| crystal | space group | method | result | measured |
|---|---|---|---|---|
| rock-salt CaS | Fm3̄m | revPBE | formation energy -2.09 eV/atom | formation enthalpy = -473 kJ/mol (298 K, thermochemical tables) |
| RbAuC₂ | P4/mmm | PBEsol+D3(BJ) | formation energy 0.37 eV/atom | - |
| Ba₃PuSe₇ | Imm2 | r2SCAN+rVV10 | electron mass (along a) 7.2 m_e; electron mass (along b) 23 m_e; electron mass (along c) 35 m_e | - |
| Tl2RuCl4F2 | C2/m | r2SCAN+rVV10 | nearest neighbours (Ru–F) 1.89 Å; nearest neighbours (Ru–Cl) 2.35 Å; nearest neighbours (Tl–F) 2.90 Å | - |